DFT results

Task: estimate the rVV10 result for TaPt₃S₃Se₅ [P3m1] (remark: without LO-TO splitting).
Answer: maximum zone-center phonon frequency (no LO-TO splitting) 304 1/cm

Q: What does GGA-PBEsol give for wurtzite MgSe?
A: The compression modulus is 48 GPa.
Measurements on MgSe (Fm-3m) find a bulk modulus of 62.8 GPa (powder, energy-dispersive X-ray diffraction under pressure).

Task: estimate the r2SCAN meta-GGA result for the (001) surface of Sc3Ag2Ga4 [C2/m] (7.3 Å film).
Answer: work function 4.23 eV

Task: estimate the r2SCAN+rVV10 result for Cu3GeSe4 [I-42m].
Answer: ΔEf -0.30 eV per atom